Calculated properties

[DFT-HSE06] a-Si–N (42.9 at.% Si and 57.1 at.% N), Cl in an interstitial position, mean of the individual site values (remark: this method failed its lab check in oxides; a learned potential made the glass): transition level above valence band (+1/0) = 1.42 eV, transition level below conduction band (+1/0) = 2.79 eV, transition level above valence band (0/-1) = 0.99 eV, transition level below conduction band (0/-1) = 3.22 eV, transition level above valence band (+1/-1) = 1.20 eV, transition level below conduction band (+1/-1) = 3.01 eV
[r²SCAN+rVV10 with HSE06 band edges] InGaAs2 (I-42d), Ni on Ga's site: emission width at 300 K (electron capture at charge 0) = 0.22 eV
[DFT-HSE06] monoclinic ZrO2 (P21/c), F incorporated on the O sublattice next to a Zr vacancy (remark: the host may rearrange around F_O–v_Zr(+1); F_O–v_Zr can rearrange into a lower defect): net spin moment (charge +1) = 0 μB
[DFT-r2SCAN] zinc molybdenum nitride (ZnMoN2) (P63/mmc): density = 8.05 g/cm³, cohesive energy = 4.59 eV/atom
[r²SCAN+rVV10] Cu(001) bonded to HfO2(001) (tetragonal zirconia type) (remark: this method failed a lab check: a work of adhesion's change between two substrates): work of separation = 0.99 J/m², work of adhesion (at most twice the metal's surface energy) = 0.99 J/m², contact angle = 121 degrees
[DFT (LDA)] Hg-Sn-Bi compound Hg2SnBi5 (Cm) (remark: doubtful: it relaxed to a cell whose proportions differ from the given one's by over 8%): volume = 27.9 Å³/atom
[DFT-r2SCAN] RbPdNp2S4 (Cmcm): field gradient Vzz (Rb) = -2.00 ×10²¹ V/m², field gradient's asymmetry (Rb) = 0.33, quadrupole coupling size (Rb) = 6.47 MHz, highest NQR line (Rb) = 3.29 MHz
[DFT-r2SCAN] Hf-Ru-Ni-Ga compound Hf4Ru2NiGa (R-3m): density = 12.79 g/cm³, mean distance to the nearest neighbour = 2.742 Å, lattice constant a = 4.573 Å, mean distance from the Hf site to its 14 nearest neighbours = 2.990 Å
[r²SCAN+rVV10] Pt(001) bonded to Al-terminated γ-LiAlO2-type LiAlO2(101) (remark: this method failed a lab check: a work of adhesion's change between two substrates): work of separation = 1.46 J/m², work of adhesion (at most twice the metal's surface energy) = 1.46 J/m², contact angle = 115 degrees
[GW (G0W0 from r²SCAN)] orthorhombic perovskite SrHfO3 (Pnma): calculated band gap = 6.54 eV; vs observed: SrHfO3 (Pnma): band gap = 6.1 eV (film, spectroscopic ellipsometry)
[DFT-r2SCAN] zirconium ruthenium silicide (Zr3Ru5Si2) (P4/mbm): volume = 15.8 Å³/atom
[DFT-PBEsol] ZrGeSiN4 (Imma): mean electron effective mass = 0.36 m_e
[r²SCAN+rVV10] La5As4Se (Immm), (105)-oriented surface: work function = 3.09 eV
[DFT-r2SCAN] Ag2SnGeS4 (Pmn21): highest phonon frequency = 408 cm-1, highest longitudinal phonon frequency at gamma = 405 cm-1, mean phonon frequency = 168 cm-1, Debye temperature of the mean phonon frequency = 323 K, widest phonon gap = 67 cm-1, zero point energy = 31.3 meV/atom
[r²SCAN+rVV10] NaTl2PbBr5 (Cmc21): energy above hull = 40 meV/atom, cohesive energy = 2.96 eV/atom, density = 5.87 g/cm³, formation energy with spin-orbit coupling = -1.076 eV/atom
[DFT-HSE06] La2CuGaSe5 (Cmc21): calculated least direct gap = 1.40 eV, calculated band gap with spin-orbit coupling = 1.34 eV
[DFT-PBEsol] Pt7In (Fm-3m) (remark: without LO-TO splitting): highest zone-center phonon frequency = 205 cm-1
[DFT-r2SCAN] scheelite-type HfSiO4: rms displacement along one axis at 298 K (Hf) = 0.050 Å, rms displacement along one axis at 298 K (Si) = 0.052 Å, rms displacement along one axis at 298 K (O) = 0.064 Å
[DFT-r2SCAN] Ca4Zn3Si (Pmm2): calculated band gap = 0.00 eV
[DFT-r2SCAN] a-Al0.63Si0.37O1.685 (remark: a learned potential made the glass): static dielectric constant = 6.733
[r²SCAN+rVV10] thallium niobium sulfide (Tl3NbS4) (I-43m): electron density of states mass = 5.9 m_e, effective density of conduction states at 300 K = 3.6e+20 per cm³, distance to the next conduction band = 0.06 eV, hole mass = 0.95 m_e, hole density of states mass = 3.5 m_e, effective density of valence states at 300 K = 1.6e+20 per cm³
[DFT-r2SCAN] ordered Mg0.5Cd0.5SiP2 (I-4), calculated at 600 K: lattice thermal conductivity = 6.1 W/(m K), isotopically pure lattice thermal conductivity = 6.1 W/(m K), lattice thermal conductivity in 100 nm grains = 3.1 W/(m K), lattice thermal diffusivity = 3.2 mm²/s, isochoric heat capacity = 1.88 MJ/(m³ K), heat capacity weighted anharmonic linewidth percent of frequency = 1.7
[r²SCAN+rVV10] Sr2SbH (P4/nmm), calculated at 300 K: median free path (heat carriers) = 17 nm, median speed (heat carriers) = 1.8 km/s, median lifetime (heat carriers) = 10 ps
[PBE+D3] ruthenium silicide (Ru2Si3) (Pbcn): lattice constant a = 11.003 Å, lattice constant b = 8.934 Å, lattice constant c = 5.511 Å; vs observed: a = 10.991, b = 8.905, c = 5.495 Å (diffraction, on the paper's own axes)
[r²SCAN+rVV10] francium copper tantalum sulfide (Fr3Cu3Ta2S8) (C2): energy above hull = 0.0 meV/atom, density = 5.54 g/cm³, formation energy with spin-orbit coupling = -1.143 eV/atom
[r²SCAN+U] Co2As2O7 (Cm): vibrational free energy (50 K) = 72 meV/atom, vibrational free energy (100 K) = 70 meV/atom, vibrational free energy (200 K) = 60 meV/atom, vibrational free energy (298 K) = 42 meV/atom, vibrational free energy (600 K) = -46 meV/atom, vibrational free energy (1000 K) = -218 meV/atom
[DFT-r2SCAN] ZrTe (R-3m) (remark: the magnetic order is undecided): largest atomic moment = 0.17 μB, magnetisation = 0.04 T, size of the spin polarisation at Fermi level = 60 %
[DFT-r2SCAN] Ca2Pd3O8 (C2/m), at 600 K: frequency below which heat is carried (50%) = 76 cm-1, frequency below which heat is carried (90%) = 193 cm-1
[DFT-r2SCAN] lithium niobium chromium boride (LiNbCrB6) (P63/mmc), NM calculation: shear modulus = 233 GPa, Young's modulus = 531 GPa
[DFT-r2SCAN] lutetium scandium indium oxide (LuScIn4O4) (R-3m): formation energy = -2.15 eV/atom
[r²SCAN + spin-orbit coupling] D023 Pd3Tl, hole-type charge carriers (remark: The undoped crystal's own electrons and holes change the coefficient by 10 μV/K or more up to 10²¹ per cm³ at 300 K, up to 10²¹ at 600 K and up to 10²¹ at 900 K, and the second set's often at heavier doping and lower temperature too. Those values, of which some even have their sign reversed, hang on the overlap, and on giving electrons and holes the same relaxation time): Seebeck coefficient at 900 K (doping 1e+18 per cm³) = -12 μV/K, Seebeck coefficient at 900 K (doping 1e+19 per cm³) = -12 μV/K, Seebeck coefficient at 900 K (doping 1e+20 per cm³) = -11 μV/K, Seebeck coefficient at 900 K (doping 1e+21 per cm³) = -3 μV/K
[r²SCAN + spin-orbit coupling] CdAlSbTe (R3m): undoped conductivity over relaxation time (900 K) = 0.0012 ×10¹⁸ per Ω m s